Simulation summary

Q: What does PET-OMAD-S (machine-learned potential) give for TaNb<sub>3</sub>Mo<sub>3</sub>Al in R3?
A: The formation energy per atom is -0.08 eV atom⁻¹.

Task: estimate the r²SCAN result for CaAgAuSi<sub>2</sub> in I-4m2.
Answer: imaginary dielectric function ε<sub>2</sub> (interband only) at 3 eV 14 and imaginary dielectric function ε<sub>2</sub> (interband only) at 5 eV 7.2

Task: estimate the r²SCAN result for a film of HfH<sub>2</sub> on β-Ga<sub>2</sub>O<sub>3</sub>(010).
Answer: interfacial energy per unit area (γ<sub>int</sub>) -2.17 J/m²

Q: What does r2SCAN+U give for Co(SO4)F in P-1?
A: The electron effective mass for density of states calculations is 5.4 mₑ, the N<sub>C</sub> (300 K) is 3.1e+20 cm^-3, the spacing of the two lowest conduction bands in the spin channel of the CBM is 0.07 eV, the valence-band hole effective mass is 4.4 mₑ, the m<sub>dh</sub>* is 3.8 mₑ and the N<sub>V</sub> (300 K) is 1.9e+20 cm^-3.

Task: estimate the HSE06 result for La<sub>6</sub>AsP<sub>3</sub>Se<sub>2</sub> in C2.
Answer: density of states within about 0.4 eV of the Fermi energy 0.273 states/eV per atom

Q: What does revPBE give for chromia in R-3c?
A: The atomic volume is 9.9 A^3/atom.
Experimentally, Cr2O3 (R-3c) has a volume of 9.64 Å³/atom (diffraction).

Task: estimate the r²SCAN result for LaCuSiN in P4/nmm (remark: metallic, and in good metals electrons carry most of the heat).
Answer: ratio of bulk to shear moduli (K/G) 1.75, longitudinal sound velocity v<sub>L</sub> 5.98 km s⁻¹, shear wave velocity 3.40 km s⁻¹, v<sub>m</sub> 3.78 km s⁻¹, T<sub>Debye</sub> 449 K and theoretical minimum κ<sub>L</sub> 1.1 W/mK

Task: estimate the r2SCAN shifted to the HSE06 gap result for HgVAsO<sub>6</sub> in P312.
Answer: calculated absorption edge offset above E<sub>g</sub> 0.60 eV, direct absorption onset at α = 10 μm⁻¹ 3.30 eV, direct optical absorption coefficient α at λ = 589 nm 0.00 per μm and maximum theoretical PV efficiency for a 0.5-micrometer-thick absorber (direct absorption only) 6.0 %

Q: What does r²SCAN give for CaMg2Rh3O8 in R3m?
A: The formation energy per atom is -1.83 eV atom⁻¹.

Task: estimate the r²SCAN result for ordered Hf<sub>0.5</sub>Zr<sub>0.5</sub>Cu<sub>3</sub> in R-3.
Answer: DOS at the Fermi level 0.68 per eV per atom

Task: estimate the r²SCAN result for BaRh6Si4 in P-6m2.
Answer: rigidity modulus 84.5 GPa, Young's modulus (Y) 220 GPa, Poisson's ratio 0.30, D<sub>calc</sub> 8.67 g/cc, bulk modulus B 187 GPa and elastic anisotropy index Aᵁ 0.17

Task: estimate the OFR2 result for TaRh<sub>2</sub>Al in P4/mmm.
Answer: formation energy per atom -0.80 eV atom⁻¹

Q: What does r²SCAN give for Nb<sub>2</sub>FePt in P4/mmm?
A: The spontaneous magnetization is 0.27 T and the DOS spin polarization at E<sub>F</sub> is 28 %.

Q: What does r2SCAN shifted to the HSE06 gap give for CsKMgH<sub>4</sub> in Cmcm?
A: The refractive index n along [100] at λ = 589 nm is 1.80, the refractive index n along [010] at λ = 589 nm is 1.81 and the n (E ∥ c, λ = 589 nm) is 1.81.

Q: What does r2SCAN+rVV10 give for La<sub>4</sub>SbS<sub>3</sub> in Pmmm?
A: The formation energy per atom is -2.17 eV atom⁻¹.

Task: estimate the r²SCAN result for La<sub>2</sub>OS<sub>2</sub> in Cmc2<sub>1</sub> (at a temperature of 600 K).
Answer: phonon frequency at which cumulative κ<sub>lat</sub> reaches 50% of the total 47 cm^-1 and phonon frequency at which cumulative κ<sub>lat</sub> reaches 90% of the total 164 cm^-1

Task: estimate the r2SCAN+rVV10 result for Be<sub>4</sub>GeTe<sub>5</sub> in P3m1.
Answer: rigidity modulus 37 GPa and Young's modulus (Y) 91 GPa

Task: estimate the r2SCAN+rVV10 result for La<sub>2</sub>YHfAs<sub>4</sub> in P2/m.
Answer: number of electrons in occupied 5d states per La atom 2.0, number of electrons in occupied 4f states per La atom 0.2, mean energy of the filled lanthanum 4f states measured from the Fermi level -2.07 eV, number of electrons in occupied 4d states per Y atom 2.0, number of electrons in occupied 5d states per Hf atom 2.7 and number of electrons in occupied 4s states per As atom 1.5

Task: estimate the r2SCAN with HSE06 band edges result for Ru on Zn's site in zinc-blende ZnSe in F-43m.
Answer: emission FWHM at 300 K for electron capture in charge state +1 0.30 eV

Q: What does PBEsol give for Ge<sub>3</sub>AsO<sub>4</sub>F<sub>3</sub> in P1?
A: The atomic volume is 17.5 A^3/atom.

Task: estimate the r²SCAN result for the (110) surface of ThRu4P12 in Im-3 (ending in half a plane of P over P).
Answer: workfunction 5.21 eV

Task: estimate the r2SCAN+rVV10 result for BaCuP in Cmcm.
Answer: calculated E<sub>g</sub> 0.00 eV

Task: estimate the MACE-MPA-0 (machine-learned potential) result for Ta<sub>2</sub>HfAl<sub>9</sub> in Fmmm.
Answer: minimum optical phonon frequency ω<sub>min</sub> at the Γ point (imaginary modes negative) 83.63 cm^-1

Q: What does r²SCAN give for scheelite-type silver perrhenate?
A: The D<sub>calc</sub> is 7.12 g/cc, the E<sub>compound</sub> − E<sub>competing</sub> phases is -147 meV/atom and the cohesive energy is 4.99 eV atom⁻¹.
Experiment gives it a density of 7.05 g/cm³ (298 K).

Task: estimate the r²SCAN result for LaRhCuGa<sub>2</sub> in P4/nmm.
Answer: 450 nm reflectance 51 %, 550 nm reflectance 58 %, 633 nm reflectance 61 % and 650 nm reflectance 61 %

Task: estimate the r2SCAN with HSE06 band edges result for S<sub>P</sub> in Mg<sub>3</sub>Si<sub>6</sub>P<sub>8</sub> in P4<sub>3</sub>32 (reduced coordinates (0.11, 0.14, 0.38), position 24e).
Answer: luminescence band width at 300 K for capture of a hole by the defect with charge -1 0.45 eV

Task: estimate the r²SCAN result for a dilute Zr dopant in YNi<sub>4</sub>As<sub>2</sub> in P4<sub>2</sub>/mnm (remark: it replaces Y).
Answer: E<sub>sol</sub> at the solubility limit 0.31 eV and solute relaxation volume -5.1 Å³ per solute atom

Q: What does PET-MAD-S 1.6 (machine-learned potential) give for TaPt<sub>2</sub> in I4/mmm?
A: The bulk modulus K is 228 GPa.

Task: estimate the r²SCAN result for NdY3S6 in P21/m (at 600 K).
Answer: phonon frequency at which cumulative κ<sub>lat</sub> reaches 50% of the total 49 cm^-1 and phonon frequency at which cumulative κ<sub>lat</sub> reaches 90% of the total 125 cm^-1

Q: What does r²SCAN give for CdSb-type zinc monoarsenide?
A: The a is 5.674 Å, the b lattice parameter is 7.244 Å, the c-axis lattice parameter is 7.559 Å, the D<sub>calc</sub> is 5.998 g/cc, the average nearest-neighbour interatomic distance is 2.447 Å and the shortest As–neighbor distance in the first coordination shell is 2.426 Å.
Measurements on ZnAs (Pbca) find a = 5.673, b = 7.275, c = 7.557 Å (300 K, diffraction, on the paper's own axes).

Task: estimate the r2SCAN+rVV10 result for 2H-tin disulfide in P-3m1.
Answer: calculated smallest direct gap 2.216 eV
Experimentally, SnS2 (P-3m1) has a smallest direct gap of 2.88 eV (optical measurement).

Task: estimate the r2SCAN+SOC result for BaLaAgSe<sub>3</sub> in Cmcm.
Answer: ratio of a-axis electrical conductivity to relaxation time at 900 K without doping 9.7e-05 ×10¹⁸ per Ω m s, ratio of b-axis electrical conductivity to relaxation time at 900 K without doping 6e-05 ×10¹⁸ per Ω m s and intrinsic c-axis conductivity normalised by the relaxation time τ at 900 K 4.6e-05 ×10¹⁸ per Ω m s